Computed values

## Bi₂ThB₂O₈ [R-3m, no. 166]
HSE06 with spin-orbit coupling results
calculated band gap Eg: 3.83 eV

## InBF₄ (indium(I) tetrafluoroborate) [P2₁3, no. 198]
DFT (r2SCAN) results
calculated band gap Eg: 4.82 eV

## SbAsBr₆ [R3, no. 146]
hybrid DFT (HSE06) results
calculated band gap Eg: 3.33 eV

## Li2AuAlAs2 [Ibam]
HSE06 with spin-orbit coupling results
calculated band gap Eg: 0.83 eV

## α-rhombohedral boron
GW (G₀W₀@PBE) results
calculated band gap Eg: 1.90 eV
experiment: B (β, R-3m): band gap 1.5 eV (300 K)

## cassiterite (tin dioxide), +2% equibiaxial strain in (001)
PBEsol+D3(BJ) results
calculated band gap Eg: 0.45 eV
experiment: unstrained SnO2 (rutile, P42/mnm): band gap 3.5 eV

## Al₂(CN₂)₃ [C2/m, no. 12]
DFT (PBE) results
calculated band gap Eg: 2.64 eV

## IrRhAg₂ [P3m1, no. 156]
DFT (r2SCAN) results
calculated band gap Eg: 0.00 eV

## cuprite cuprous oxide, +4.5% equibiaxial strain in (001)
GW (G₀W₀@LDA) results
calculated band gap Eg: 1.10 eV
experiment: unstrained Cu2O (cuprite, Pn-3m): band gap 2.17 eV

## ZnO (zinc oxide)
GW (G₀W₀@PBE) results
calculated band gap Eg: 2.04 eV
experiment: band gap 3.4 eV (wurtzite, 300 K)

## AgAuF4 [I4/mcm]
hybrid DFT (HSE06) results
calculated band gap Eg: 2.50 eV

## LiScPdSn [F-43m]
DFT (PBE) results
calculated band gap Eg: 0.38 eV

## K₃TaSe₄ [Pnma, no. 62]
hybrid DFT (HSE06) results
calculated band gap Eg: 3.05 eV

## Sr₂Ti₃O₈ [C2/m, no. 12]
DFT (r2SCAN) results
calculated band gap Eg: 3.25 eV

## LiPaO₃ [Pm-3m, no. 221]
hybrid DFT (HSE06) results
calculated band gap Eg: 4.44 eV

## In₂GaN₃ [P-3m1, no. 164], in the unit cell of Sc₂GaN₃
hybrid DFT (HSE06) results
calculated band gap Eg: 1.72 eV

## AgHgGaSe₃ [C222₁, no. 20]
r²SCAN+D4 results
calculated band gap Eg: 1.02 eV

## MoSTe, two-dimensional crystal
HSE06@PBE results
calculated band gap Eg: 1.71 eV

## Y₂NCl₃ [C2/c, no. 15]
hybrid DFT (HSE06) results
calculated band gap Eg: 4.95 eV

## BaS (barium sulfide) [P6₃/mmc, no. 194]
hybrid DFT (HSE06) results
calculated band gap Eg: 3.04 eV
experiment: BaS (rock salt, Fm-3m): band gap 3.8 eV

## MgZnSSe [Pmm2, no. 25], (010) biaxial strain, ε∥ = +2.4%, ε⊥ = 0
HSE06@PBE results
calculated band gap Eg: 2.89 eV

## MgZnSe₂ [R-3m, no. 166], -1% equibiaxial strain in (0001)
DFT (PBE) results
calculated band gap Eg: 0.27 eV

## HfTiN2 [I41/amd]
DFT (PBE) results
calculated band gap Eg: 0.00 eV

## Li₂PbZn₃Cl₁₂ [P2/m, no. 10]
hybrid DFT (HSE06) results
calculated band gap Eg: 2.28 eV